Calculated properties

[r2SCAN+U] Rb3Sr2UO6 (C2/m, no. 12), T/K = 300: frequency below which phonons contribute 50% of κ_L = 52 cm-1, frequency below which phonons contribute 90% of κ_L = 348 cm-1
[HSE06+D3] TeO2 (P-421m, no. 113): calculated minimum direct band gap = 4.91 eV, calculated energy gap including spin-orbit interaction = 3.69 eV, crystallographic density D_x = 5.32 g cm⁻³, energy relative to competing phases = 25 meV/atom; vs expt.: TeO2 (P41212): optical gap 3.5 eV; TeO2 (alpha-TeO2 (paratellurite), P41212): smallest direct gap 3.79 eV (powder, diffuse reflectance spectroscopy); TeO2 (tetragonal, P41212): density 5.99 g/cm³ (298 K, X-ray density)
[r2SCAN with spin–orbit coupling] MgCd2S3 (Cmc21, no. 36), electrons in the conduction band: Seebeck coefficient at 300 K and a carrier concentration of 1e+18 cm⁻³ = -302 μV K⁻¹, Seebeck coefficient at 300 K and a carrier concentration of 1e+19 cm⁻³ = -127 μV K⁻¹, Seebeck coefficient at 300 K and a carrier concentration of 1e+20 cm⁻³ = -34 μV K⁻¹
[r2SCAN+rVV10] KBr4 (P-1, no. 2): electron effective mass = 0.79 mₑ
[PBEsol] MnGa2Sn6 (P-62m) (remark: not the ground state): DOS within ~0.2 eV of E_F = 0.582 states/eV per atom, elastic tensor component C11 = 49.86 GPa, elastic tensor component C12 = 77.25 GPa, elastic tensor component C13 = 39.02 GPa, elastic tensor component C33 = 65.97 GPa, elastic tensor component C44 = 16.25 GPa
[HSE06] cubic BAs (F-43m), vacancy of B next to interstitial H: binding energy of the complex (Fermi level at the valence band maximum, energy cost of separating the pair) = 1.98 eV, binding energy of the complex (Fermi level in the middle of the gap, energy cost of separating the pair) = 2.72 eV, binding energy of the complex (Fermi level at the conduction band minimum, energy cost of separating the pair) = 1.63 eV, binding energy of the complex (neutral defects, energy cost of separating the pair) = 2.61 eV
[r²SCAN] Mn3CoSi (P213, no. 198): ΔE_f = -0.28 eV atom⁻¹
[r2SCAN+rVV10] indium monoselenide monolayer/silver(110): unrelaxed separation energy per unit area = 0.606 J m⁻², interfacial spacing = 2.493 Å, work function Φ of the contact = 4.175 eV
[HSE06] CaTeF6 (Fm-3m, no. 225): ε_∞ = 2.07, optical refractive index = 1.44, optical birefringence = 0.000, reflectance in the transparent region below the gap = 0.032, electronic polarizability α_e = 10.2 Å³ per formula unit
[r²SCAN] ZrZnAl (P-6m2, no. 187): Zr 4d PDOS at E_F (states/eV/Zr atom) = 0.79, Zn 3d PDOS at E_F (states/eV/Zn atom) = 0.017, Al 3p PDOS at E_F (states/eV/Al atom) = 0.13
[r²SCAN] RbNiNpS4 (P21/m, no. 11): formation energy relative to the convex hull = 102 meV/atom, E_coh = 4.31 eV atom⁻¹, crystallographic density D_x = 5.05 g cm⁻³, E_form (SOC) = -1.223 eV atom⁻¹
[PBEsol] Al8P5Sb3 (Pm, no. 6), +0.75% biaxial strain parallel to (010): minimum optical phonon frequency ω_min at the Γ point (imaginary modes negative) = 35.77 cm-1
[HISS+SOC] PtNiCuAl2 (Cm, no. 8): DOS within ~0.4 eV of E_F = 0.325 states/eV per atom
[HSE06] BiMnO3 (C2/c), temperature: 300 (remark: without scattering by spins): HSE06 BTE lattice thermal conductivity κ_L in the best-conducting direction at 300 K = 2.97 W m⁻¹ K⁻¹, Tr(κ_L)/3 of the isotope-pure crystal at 300 K from the phonon Boltzmann equation with HSE06 = 2.36 W m⁻¹ K⁻¹, HSE06 lattice thermal conductivity in the a direction at 300 K from the phonon BTE = 2.73 W m⁻¹ K⁻¹, lattice thermal conductivity along the b axis at 300 K from the Boltzmann transport equation with HSE06 = 2.00 W m⁻¹ K⁻¹, HSE06 lattice thermal conductivity κ_lat in the c direction at 300 K from the phonon Boltzmann equation = 2.15 W m⁻¹ K⁻¹
[PBEsol] LaYMo2N6 (Amm2, no. 38), -2.25% biaxial strain parallel to (010) (remark: doubtful): mean high-frequency relative permittivity = 10.40, polarization-averaged long-wavelength refractive index = 3.225
[PBEsol+U] LuVO3 perovskite (remark: without LO-TO splitting): highest phonon wavenumber at q = 0 (without LO–TO splitting) = 645 cm-1